Task: estimate the GGA-PBEsol result for α-Ti in P63/mmc.
Answer: theoretical density 4.754 g cm⁻³, mean nearest-neighbour distance 2.842 angstrom, a-axis lattice constant 2.899 angstrom, lattice parameter c 4.595 angstrom and ⟨d<sub>NN</sub>⟩ (Ti site, 12-fold coordination) 2.871 angstrom
As measured, Ti (P63/mmc) has a density of 4.5 g/cm³ (α, hexagonal) and a = 2.95, c = 4.686 Å (diffraction).

Q: What does r²SCAN give for fcc Pt (under biaxial strain of +1.5% in the (001) plane)?
A: The phonon-limited in-plane resistivity ρ<sub>ab</sub> at 300 K is 10.82 uOhm cm, the c-axis electron-phonon resistivity at 300 K is 11.25 uOhm cm, the electron-phonon coupling constant λ is 0.746 and the electronic mean free path at T = 300 K is 4.837 nm.
Experimentally, unstrained Pt (Fm-3m) has a resistivity of 10.6 μΩ cm (wire), a resistivity of 10.5 μΩ cm (bulk) and an electron–phonon coupling constant of 0.6 (empirical, from tunnelling, Tc and specific heat).

Task: estimate the GGA-PBE result for hexagonal NbSiC<sub>2</sub> in P6<sub>3</sub>mc.
Answer: DOS within ~0.2 eV of E<sub>F</sub> 0.438 states/eV per atom

Q: What does GGA-PBEsol give for trigonal ZnMgSSe in P3m1 (under 3 GPa pressure)?
A: The minimum optical phonon frequency ω<sub>min</sub> at the Γ point (imaginary modes negative) is 47.74 cm^-1, the κ<sub>l</sub>,avg (300 K) is 9.187 W/(m K), the lattice contribution to the thermal conductivity normal to the c axis at 300 K is 9.772 W/(m K), the lattice thermal conductivity κ<sub>L</sub> along c at 300 K is 8.018 W/(m K) and the isotopically pure lattice thermal conductivity κ<sub>pure</sub> at 300 K, averaged over x, y and z is 9.665 W/(m K).

Q: What does GGA-PBE give for the (100) face of tetragonal MnV in P4/nmm (ISPIN = 1)?
A: The surface energy is 3.11 J m-2.

Task: estimate the r²SCAN+rVV10 result for Rb2RuCl4F2 in C2/m.
Answer: theoretical density 3.43 g cm⁻³ and E<sub>coh</sub> per atom 3.63 eV per atom

Q: What does r²SCAN give for tetragonal GaTi in I4<sub>1</sub>/amd?
A: The theoretical density is 6.18 g cm⁻³, the E<sub>coh</sub> per atom is 4.25 eV per atom and the total density of states (TDOS) at E<sub>F</sub> is 0.36 per eV per atom.

Task: estimate the r²SCAN result for orthorhombic MnYB<sub>4</sub> in Cmmm.
Answer: theoretical density 5.31 g cm⁻³, E<sub>compound</sub> − E<sub>competing</sub> phases -54 meV/atom, E<sub>coh</sub> per atom 6.01 eV per atom and total density of states (TDOS) at E<sub>F</sub> 0.23 per eV per atom

Task: estimate the PET-OMat-S (machine-learned potential) result for rhombohedral MoWN in R3m (cell parameters taken from TaMoN) (remark: without LO-TO splitting).
Answer: highest phonon wavenumber at q = 0 (without LO–TO splitting) 526 cm^-1

Task: estimate the AMSET in r²SCAN with spin-orbit coupling result for rhombohedral Pb<sub>2</sub>NaRbO<sub>3</sub> in R32 (temperature: 300, carriers: holes, doping: 19).
Answer: μ<sub>h</sub> (AMSET, 300 K) 16 cm² V⁻¹ s⁻¹, p-type Seebeck coefficient S (10¹⁹ cm⁻³, 300 K, AMSET) 274 μV K⁻¹ and peak thermoelectric power factor (PF) for holes calculated with AMSET at 300 K 5.2 μW/(cm K²)

Q: What does HSE give for N-Nb2O5 in C2/m?
A: The calculated electronic band gap is 3.04 eV.
In experiments on Nb2O5 (Pbam), the band gap is 3.35 eV (powder, diffuse reflectance).

Q: What does r²SCAN give for LaRu2B2 in Fddd (no spin)?
A: The theoretical density is 7.97 g cm⁻³, the E<sub>coh</sub> per atom is 6.37 eV per atom and the total density of states (TDOS) at E<sub>F</sub> is 0.38 per eV per atom.

Q: What does r²SCAN+rVV10 give for SrAgO2 in Cmcm?
A: The magnetic moment per atom is 0.00 μB per atom.

Task: estimate the r²SCAN result for trigonal ThHfCN<sub>4</sub> in P3m1.
Answer: mean atomic volume 14.4 A^3/atom

Q: What does r²SCAN give for Co2FeO4 in Fd-3m?
A: The site magnetic moment (max.) is 3.51 μ_B, the net magnetization is 0.00 T, the magnitude of the spin polarization at the Fermi level is 100 % and the energy by which FM order is favored over the best competing order is -70 meV per magnetic atom.
When it is measured, the saturation moment per atom is 0.143 μB (spinel).

Q: What does r²SCAN give for hexagonal VRbBr<sub>3</sub> in P6<sub>3</sub>/mmc?
A: The theoretical density is 4.10 g cm⁻³, the E<sub>compound</sub> − E<sub>competing</sub> phases is -40 meV/atom and the E<sub>coh</sub> per atom is 3.50 eV per atom.

Task: estimate the CHGNet 0.3.0 (machine-learned potential) result for cubic ZrN.
Answer: mean atomic volume 12.3 A^3/atom
When it is measured, the volume is 11.99 Å³/atom (diffraction).

Q: What does r²SCAN+rVV10 give for LuTe in P-6m2?
A: The max. plasma freq. is 3.21 eV and the ω<sub>p</sub>,max/ω<sub>p</sub>,mid is 1.1.

Q: What does PET-OMat-S+D3(BJ) (machine-learned potential) give for a freestanding sheet of 3R-MoSe<sub>2</sub> (4-layer-thick film)?
A: The cleavage energy is 0.59 J m-2.

Q: What does r²SCAN give for MoGaGe in Fdd2?
A: The theoretical density is 8.76 g cm⁻³, the E<sub>compound</sub> − E<sub>competing</sub> phases is 28 meV/atom, the E<sub>coh</sub> per atom is 4.25 eV per atom and the total density of states (TDOS) at E<sub>F</sub> is 0.59 per eV per atom.

Task: estimate the r²SCAN result for BaMg2Sb2 in I4/mmm.
Answer: high-frequency dielectric constant ε<sub>∞</sub> (r2SCAN) 10.28

Q: What does r²SCAN give for tetragonal CrLi<sub>2</sub>H<sub>4</sub> in I4/mmm?
A: The E<sub>f</sub> is -0.12 eV per atom.

Task: estimate the GW (G₀W₀@PBE) result for B1 BaSe (-1% axial strain in the [110] direction).
Answer: calculated electronic band gap 3.06 eV
Experimentally, unstrained BaSe (Fm-3m) has a band gap of 3.7 eV.

Task: estimate the r²SCAN result for galena (PbS) in Fm-3m (under biaxial strain of +2% in the (001) plane).
Answer: strain energy 9.103 meV/atom and average in-plane stress (tensile positive) 2.651 GPa

Q: What does r²SCAN give for NaAgS in P4/nmm?
A: The theoretical density is 4.59 g cm⁻³, the E<sub>compound</sub> − E<sub>competing</sub> phases is 15 meV/atom and the E<sub>coh</sub> per atom is 3.03 eV per atom.

Task: estimate the r²SCAN with spin-orbit coupling result for cubic PtTl<sub>2</sub>I<sub>6</sub> in Fm-3m.
Answer: r2SCAN spin splitting at the conduction band minimum 0.000 meV, r²SCAN spin-splitting energy ΔE at the VBM 0.000 meV, r2SCAN k-linear spin-splitting coefficient at the CBM 0.00 eV Å and r2SCAN k-linear spin-splitting coefficient at the VBM 0.00 eV Å

Q: What does r²SCANh give for tetragonal LaPbO<sub>2</sub>Cl in P4/nmm?
A: The E<sub>f</sub> is -2.60 eV per atom.

Task: estimate the DFT-LDA result for the (110) surface of NbRu2Al in Fm-3m (4.3 Å film).
Answer: DOS within ~0.2 eV of E<sub>F</sub> 0.815 states/eV per atom

Q: What does r²SCAN+U give for K2CoBr4 in P21/m (remark: the magnetic order is undecided)?
A: The site magnetic moment (max.) is 2.60 μ_B, the net magnetization is 0.00 T and the energy by which FM order is favored over the best competing order is 0.0 meV per magnetic atom.

Q: What does r²SCAN give for rhombohedral Pb<sub>2</sub>TiO<sub>6</sub>C in R-3?
A: The calculated electronic band gap is 1.26 eV.

Task: estimate the r²SCAN result for tetragonal PbBa<sub>4</sub>KGe<sub>2</sub> in I4/mcm.
Answer: site magnetic moment (max.) 0.08 μ_B, net magnetization 0.04 T, magnitude of the spin polarization at the Fermi level 91 % and energy by which FM order is favored over the best competing order 14 meV per magnetic atom

Q: What does GGA-PBEsol give for orthorhombic ZnPdBa<sub>2</sub> in Amm2?
A: The logarithmically averaged phonon energy ħω_log is 6.9 meV and the electron–phonon coupling constant times mean square phonon energy is 28 meV².